Calculated properties

r2SCAN run on MgZnHg4Se4Te2 (space group Cm), at 8 GPa (remark: without LO-TO splitting) finished: highest optical phonon frequency at Γ = 357 1/cm
r2SCAN run on FeB-type YPt, (100) slab, Y-terminated, with Pt beneath finished: specific surface energy = 1.44 J m⁻²
SCAN+rVV10 run on TiPt3Se6Te2 (space group P3m1) finished: atomic volume = 22.5 Å³/atom
PET-OMat-S (machine-learned potential) run on Zr2CuAs2 (space group P6_3/mmc) finished: arithmetic mean of the Voigt and Reuss shear moduli = 51.16 GPa, polycrystalline Young's modulus (Hill) = 134.4 GPa, elastic constant C11 = 191.2 GPa, elastic constant C12 = 102.1 GPa, elastic constant C13 = 91.93 GPa, elastic constant C33 = 141.5 GPa
r²SCAN+rVV10 run on C16H22O14P4Pr2 (space group P-1) finished: stiffness matrix element C44 = 23.5 GPa, stiffness matrix element C55 = 11.6 GPa, stiffness matrix element C66 = 18.0 GPa, stiffness matrix element C14 = 4.7 GPa, stiffness matrix element C15 = -3.8 GPa, stiffness matrix element C16 = -1.2 GPa
r²SCAN+rVV10 with dielectric-dependent hybrid r²SCAN band edges run on AgI(110) on InGaSb2(112) [zincblende (110)], fit 2 (remark: not checked against measurements) finished: valence-band edge of the film above that of the substrate = -1.65 eV, conduction-band edge of the film above that of the substrate = 1.26 eV
r2SCAN run on Pd3In7 (space group Im-3m), (110) slab, In-terminated, with Pd beneath and, on the other side, Pd-terminated, with In beneath finished: mean surface excess energy per unit area = 0.92 J m⁻², azimuthally averaged mean surface stress (tensile > 0) = 0.3 N/m
r2SCAN run on YCr6Ge6 (space group P6/mmm) finished: a = 5.072 Å, c lattice constant = 8.260 Å, volumetric mass density = 7.550 g/cc, average nearest-neighbour interatomic distance = 2.556 Å, shortest interatomic distance = 2.529 Å; vs observed: a = 5.169, c = 8.279 Å (HfFe6Ge6-type, powder X-ray diffraction)
r2SCAN run on MgP2 (space group Pna2_1) finished: bulk modulus B0 = 60 GPa
r2SCAN run on ScZnIn (space group P6_3mc) finished: volumetric mass density = 6.21 g/cc, decomposition energy (negative if stable) = -42 meV per atom, D(EF) = 0.18 per eV per atom
r2SCAN run on Fe3Pt4Ga (space group Pmmm) finished: d(log moment)/d(log volume) = 0.38, B = 209 GPa
r2SCAN run on Sc6C2Se3S (space group C2/m) finished: plasma energy ħω_p = 3.45 eV, square root of the mean-square Fermi velocity = 4.78 ×10⁵ m/s, resistivity–mean free path product (ρλ) = 20.5 ×10⁻¹⁶ Ω m², ωp,min = 2.34 eV, highest plasma frequency ωp in any direction = 3.95 eV, product of resistivity and electron mean free path along the most favourable axis = 16.0 ×10⁻¹⁶ Ω m²
r2SCAN run on Ba2Bi2Si4O13 (space group C2/c), evaluated at temperature T = 600 K finished: percentage ratio of third-order to harmonic forces under classical thermal sampling = 20, percent 4-phonon contribution to τ⁻¹ of heat-carrying phonons = 23, coherence contribution to lattice thermal conductivity in percent = 53
r²SCAN+rVV10 run on BaSr2MnS4 (space group Cmcm) finished: shear modulus G = 25.6 GPa, E = 65.7 GPa, Poisson coefficient = 0.28, volumetric mass density = 3.85 g/cc, B = 49.9 GPa, universal anisotropy index A^U = 0.57
r2SCAN run on La3Mg2Sn (space group Cmmm) finished: stiffness matrix element C44 = 35.2 GPa, stiffness matrix element C55 = 34.4 GPa, stiffness matrix element C66 = 10.2 GPa
r2SCAN run on Sc3PtIn3Ge2 (space group P-62m) finished: ΔHf = -0.69 eV atom⁻¹